DFT results

With DFT (r2SCAN), we obtain for LaRuSi3 in I4mm (remark: metallic, and in good metals electrons carry most of the heat) an electronic thermal conductivity LσT at 300 K (Wiedemann–Franz) of 27 W/m-K, a K/G of 1.83, a longitudinal elastic wave velocity (v$_l$) of 5.91 km/s, a shear sound velocity of 3.32 km/s, a mean sound velocity v$_m$ of 3.70 km/s, a θ$_{Debye}$ of 419 K and a minimum lattice thermal conductivity κ$_{min}$ of 1.0 W/m-K. In the lab, it shows a Debye temperature of 439 K (polycrystal, calorimetric, low-temperature specific heat).

Calculations on WCo$_2$B$_4$ in #71 with DFT (r2SCAN) (remark: metallic, and in good metals electrons carry most of the heat) yield an electronic thermal conductivity LσT at 300 K (Wiedemann–Franz) of 74 W/m-K, a K/G of 1.65, a longitudinal elastic wave velocity (v$_l$) of 7.73 km/s, a shear sound velocity of 4.48 km/s, a mean sound velocity v$_m$ of 4.97 km/s, a θ$_{Debye}$ of 736 K and a minimum lattice thermal conductivity κ$_{min}$ of 2.3 W/m-K.

With DFT (r2SCAN), we obtain for Y5RuCu4 in P4/mmm (remark: metallic, and in good metals electrons carry most of the heat) an electronic thermal conductivity LσT at 300 K (Wiedemann–Franz) of 28 W/m-K, a K/G of 2.09, a longitudinal elastic wave velocity (v$_l$) of 4.54 km/s, a shear sound velocity of 2.45 km/s, a mean sound velocity v$_m$ of 2.74 km/s, a θ$_{Debye}$ of 297 K and a minimum lattice thermal conductivity κ$_{min}$ of 0.70 W/m-K.

Calculations on Hf$_2$Ru$_6$B in #225 with DFT (r2SCAN) (remark: metallic, and in good metals electrons carry most of the heat) yield an electronic thermal conductivity LσT at 300 K (Wiedemann–Franz) of 17 W/m-K, a K/G of 2.41, a longitudinal elastic wave velocity (v$_l$) of 5.64 km/s, a shear sound velocity of 2.91 km/s, a mean sound velocity v$_m$ of 3.26 km/s, a θ$_{Debye}$ of 401 K and a minimum lattice thermal conductivity κ$_{min}$ of 1.1 W/m-K.

Calculations on TaNb$_2$C$_2$ in #71 with DFT (r2SCAN) (remark: metallic, and in good metals electrons carry most of the heat) yield an electronic thermal conductivity LσT at 300 K (Wiedemann–Franz) of 42 W/m-K, a K/G of 1.78, a longitudinal elastic wave velocity (v$_l$) of 6.57 km/s, a shear sound velocity of 3.72 km/s, a mean sound velocity v$_m$ of 4.14 km/s, a θ$_{Debye}$ of 523 K and a minimum lattice thermal conductivity κ$_{min}$ of 1.4 W/m-K.